DFT (PBE) run on BaGa2Se4 (Cccm) finished: volume per atom = 30 Å³/atom
r2SCAN meta-GGA run on Sn3Na4S8 (C2/c, monoclinic) finished: volume per atom = 24 Å³/atom
vdW-DF-C09 run on VWSeSTe2 (P3m1, trigonal), 2:2 superlattice finished: volume per atom = 22 Å³/atom
r²SCAN+rVV10 run on In2PdMg2 (I4mm, tetragonal) finished: volume per atom = 20 Å³/atom
DFT (PBE) run on Cr5TlTe8 (C2/m, monoclinic) finished: volume per atom = 27 Å³/atom
PET-MAD-S 1.6 (machine-learned potential) run on NbC2 (P6/mmm, hexagonal) (remark: doubtful: it relaxed to a cell whose proportions differ from the given one's by over 8%) finished: volume per atom = 9 Å³/atom
r2SCAN meta-GGA run on BaPt2 (P6/mmm) finished: volume per atom = 26 Å³/atom
WC run on cubic perovskite MgCsF3 finished: volume per atom = 15 Å³/atom
r²SCAN+rVV10 run on Ca2ScSbO6 (Fm-3m) finished: volume per atom = 13 Å³/atom
SevenNet-l3i5 (machine-learned potential) run on GeTiO4 (F-43m, cubic) finished: volume per atom = 23 Å³/atom
DFT (PBE) run on LiF (Fm-3m), -0.5% biaxial strain in the (111) plane finished: volume per atom = 9 Å³/atom; vs experiment: unstrained LiF (Fm-3m): volume 8.17 Å³/atom (diffraction)
r²SCAN+rVV10 run on ZnGeTe5 (I-4, tetragonal) finished: volume per atom = 31 Å³/atom
DFT (PBEsol) run on Rh2AlSc (P4/mmm, tetragonal) finished: volume per atom = 15 Å³/atom
r2SCAN meta-GGA run on LaRbO2 (R-3m, rhombohedral) finished: volume per atom = 20 Å³/atom; vs experiment: volume 19.82 Å³/atom (diffraction)
PET-OMAD-S (machine-learned potential) run on rock-salt TaC (Fm-3m), at 10 GPa finished: volume per atom = 11 Å³/atom; vs experiment: TaC (Fm-3m) at ambient pressure: volume 11.04 Å³/atom (diffraction)
r2SCAN meta-GGA run on BaIF (Pnma) finished: volume per atom = 32 Å³/atom; vs experiment: BaIF (P4/nmm): volume 28.74 Å³/atom (diffraction)
DFT-LDA run on cubic NbC finished: volume per atom = 11 Å³/atom; vs experiment: volume 11.16 Å³/atom (diffraction)
PET-OMAD-S (machine-learned potential) run on Ge11Si (Cm, monoclinic), -0.5% (010) biaxial strain finished: volume per atom = 22 Å³/atom
DFT (PBE) run on Hg5CsCl11 (C2/m, monoclinic) finished: volume per atom = 35 Å³/atom
r2SCAN meta-GGA run on AlSrSi (P-6m2, hexagonal) finished: volume per atom = 25 Å³/atom
DFT (PBE) run on TmFe2SiGe (I4mm), 1 + 1 superlattice finished: volume per atom = 16 Å³/atom
PET-OMat-S (machine-learned potential) run on HgRb2O2 (I4/mmm, tetragonal) finished: volume per atom = 26 Å³/atom; vs experiment: volume 24.20 Å³/atom (diffraction)
r2SCAN meta-GGA run on villiaumite (NaF) finished: volume per atom = 12 Å³/atom; vs experiment: volume 12.44 Å³/atom (303 K, diffraction)
DFT-LDA run on bcc Ba finished: volume per atom = 54 Å³/atom; vs experiment: volume 63.44 Å³/atom (300 K, diffraction)
r2SCAN meta-GGA run on RhCu (P-3m1, trigonal) finished: volume per atom = 13 Å³/atom
r²SCAN+rVV10 run on CdKAs (P6_3/mmc, hexagonal) finished: volume per atom = 29 Å³/atom
r²SCAN+rVV10 run on B4 ZnO finished: volume per atom = 12 Å³/atom; vs experiment: volume 11.90 Å³/atom (293 K, diffraction)
r²SCAN+D4 run on Si4H11Cl3 (P1, triclinic) finished: volume per atom = 16 Å³/atom
PET-OMAD-S (machine-learned potential) run on ZnHg3Te4 (P-43m) finished: volume per atom = 33 Å³/atom
r2SCAN meta-GGA run on ZnCo2Mn3Sb3 (Imm2, orthorhombic) finished: volume per atom = 18 Å³/atom
DFT (PBEsol) run on B2 AlCo (Pm-3m, cubic) finished: volume per atom = 11 Å³/atom
rVV10 run on Tc (Fm-3m, cubic) finished: volume per atom = 15 Å³/atom; vs experiment: Tc (P63/mmc): volume 14.30 Å³/atom (diffraction)